Computed values

Q: What does optB88-vdW give for Sn2ZnO3 (C2/m, #12)?
A: The DOS within ~0.4 eV of EF is 0.169 states/eV per atom.

Task: estimate the r2SCAN result for Cs2BaBe2F8 (R-3m).
Answer: Cs-site Vzz -1.13 ×10²¹ V/m², electric field gradient asymmetry η at the cesium nucleus 0.00, magnitude of the Cs quadrupole coupling constant 0.094 MHz, max. NQR freq. (Cs) 0.020 MHz, Ba-site Vzz -13.5 ×10²¹ V/m² and electric field gradient asymmetry η at the barium nucleus 0.00

Q: What does HSE06 + spin-orbit coupling give for n-type carriers in Ba5P2O2 (Ima2, #46)?
A: The Seebeck coefficient at 600 K and a carrier concentration of 1e+18 cm⁻³ is -476 uV/K, the Seebeck coefficient at 600 K and a carrier concentration of 1e+19 cm⁻³ is -284 uV/K, the Seebeck coefficient at 600 K and a carrier concentration of 1e+20 cm⁻³ is -140 uV/K and the Seebeck coefficient at 600 K and a carrier concentration of 1e+21 cm⁻³ is -57 uV/K.

Task: estimate the HSE06 result for Ag2(HF)2(HF2)F2 (C2/c, #15).
Answer: computed Eg (direct) 0.78 eV

Q: What does r2SCAN give for Ti3TaGa2N2 (P3m1, #156)?
A: The bulk modulus B is 186 GPa.

Task: estimate the r2SCAN + spin-orbit coupling result for free holes in Mg2GaPN4 (Pmn2_1, #31).
Answer: Seebeck coefficient at 900 K and a carrier concentration of 1e+18 cm⁻³ 768 uV/K, Seebeck coefficient at 900 K and a carrier concentration of 1e+19 cm⁻³ 569 uV/K, Seebeck coefficient at 900 K and a carrier concentration of 1e+20 cm⁻³ 371 uV/K and Seebeck coefficient at 900 K and a carrier concentration of 1e+21 cm⁻³ 175 uV/K

Q: What does PBEsol give for delta-tungsten mononitride (P-6m2, #187)?
A: The cell volume per atom is 10 Å³/atom.
Measurements on it find a volume of 10.23 Å³/atom (diffraction).

Q: What does r2SCAN+U and HSE06 give for MgFe3Cr8O16 (P-4m2)?
A: The max. polar LO freq. is 718 1/cm.

Q: What does r2SCAN+rVV10 with HSE06 band edges give for Mo5Si3 (101)/orthorhombic BiVO4 (010) (remark: this method failed a lab check: a barrier's change between two metals on one substrate)?
A: The electron injection barrier is 0.380 eV and the hole injection barrier is 3.17 eV.

Task: estimate the r2SCAN result for Mg4Pd2InGa (P-6m2, #187).
Answer: shortest Pd–Ga bond length 2.61 Å, shortest Pd–In bond length 2.61 Å and shortest Mg–Pd bond length 2.80 Å

Q: What does r2SCAN+U give for weberite-type Ag2NiAlF7?
A: The electron DOS effective mass is 0.56 mₑ, the effective density of states in the conduction band at 300 K is 1.1e+19 cm⁻³, the energy separation to the next conduction band of the same spin is 1.91 eV, the hole mass is 21 mₑ, the hole density-of-states effective mass is 16 mₑ and the valence-band effective DOS at 300 K is 1.6e+21 cm⁻³.

Task: estimate the r2SCAN result for Sc5RuPd4 (P4/mmm, #123).
Answer: cell volume per atom 18 Å³/atom

Q: What does HSE06 give for Zn6Se2TeS3 (P1)?
A: The computed energy band gap is 2.6 eV.

Task: estimate the BLYP result for TbPO4 (terbium phosphate) (I4_1/amd, #141).
Answer: orientation-averaged shear modulus G 58.1 GPa, isotropic Young's modulus 151 GPa, Poisson's ratio (polycrystalline average) 0.302, elastic stiffness constant C11 230 GPa, elastic stiffness constant C12 23.7 GPa and elastic stiffness constant C13 87.6 GPa

Q: What does r2SCAN+rVV10 give for C28H26N4NiS4 (P-1)?
A: The Ni-site Vzz is -15.7 ×10²¹ V/m², the electric field gradient asymmetry η at the nickel nucleus is 0.10, the magnitude of the Ni quadrupole coupling constant is 61.3 MHz and the max. NQR freq. (Ni) is 30.7 MHz.

Q: What does HSE06 give for B incorporated on the Al site (B_{Al}) in melt-quenched amorphous AlO (atomic ratio Al:O = 40:60) (remark: this method failed its lab check; a learned potential made the glass; often metastable; the carrier often lies away from the defect)?
A: The σ[ε(0/-1)] over sites, level referenced to the VBM is 0.17 eV.